DFT results

[r2SCAN+rVV10] Au (111)/Mo2N (100) (anti-anatase structure): ideal work of separation (W_sep) = 2.76 J/m2, work of adhesion (limited to the metal's work of cohesion) = 2.45 J/m2, wetting angle θ = 0 deg, interfacial distance = 2.39 Å
[r2SCAN] HfPt9Sn2 (space group P4/mmm): imaginary part of the interband dielectric function at 3 eV = 20, imaginary part of the interband dielectric function at 5 eV = 9.2
[r2SCAN+rVV10] BaLiTe2 (space group P4/nmm): photon-energy span of the optically clear window above the lowest-lying plasmon mode = 0.94 eV, photon-energy span of the hyperbolic band = 1.67 eV, chroma √(a*² + b*²) = 32, CIE L* = 47, CIELAB red–green component = 32, CIE b* = 3
[r2SCAN] CuGaGeTi (space group P4/nmm): reflection dip wavelength λ_dip = 690 nm, R at the reflectance dip = 48 %
[r2SCAN+SOC] HfZrO4 (HZO) (space group P-4m2), mobile holes (h⁺): S (900 K, doping 1e+18 cm⁻³) = 910 uV/K, S (900 K, doping 1e+19 cm⁻³) = 712 uV/K, S (900 K, doping 1e+20 cm⁻³) = 514 uV/K, S (900 K, doping 1e+21 cm⁻³) = 317 uV/K
[a hybrid's calculation of manganese's light (HSE06 ΔSCF on r2SCAN+U's structure, scaled to measurement)] Ca2Al2O5 (space group Ima2): luminescence energy of divalent manganese = 1.933 eV
[r2SCAN] La4RuSi (space group C2/c): DOS(E_F) = 0.70 per eV per atom
[r2SCAN] FeNbNi14 (space group P4/mmm): DOS(E_F) = 1.16 per eV per atom